HgF2 in P-3m1 by r2SCAN+rVV10 → mean atomic volume 14.0 Å³/atom [experimental value: HgF2 (Fm-3m): volume 14.17 Å³/atom (diffraction)]
K₃P in P6₃/mmc by r2SCAN+rVV10 → mass per unit volume 1.80 g/cm^3, E_coh 1.94 eV per atom
PdIn₄ in Im3̄m by r²SCAN → hyperbolic bandwidth 0.00 eV, C* value in CIELAB colour space 4, color coordinate L* 93, red–green coordinate a* 0.00, CIE b* 4, minimum ħω_p over polarizations 7.95 eV
zinc-blende ZnSe in F-43m by r2SCAN+rVV10 → formation energy per atom -0.83 eV per atom [experimental value: formation enthalpy -38 kcal/mol, or -0.824 eV/atom (298 K)]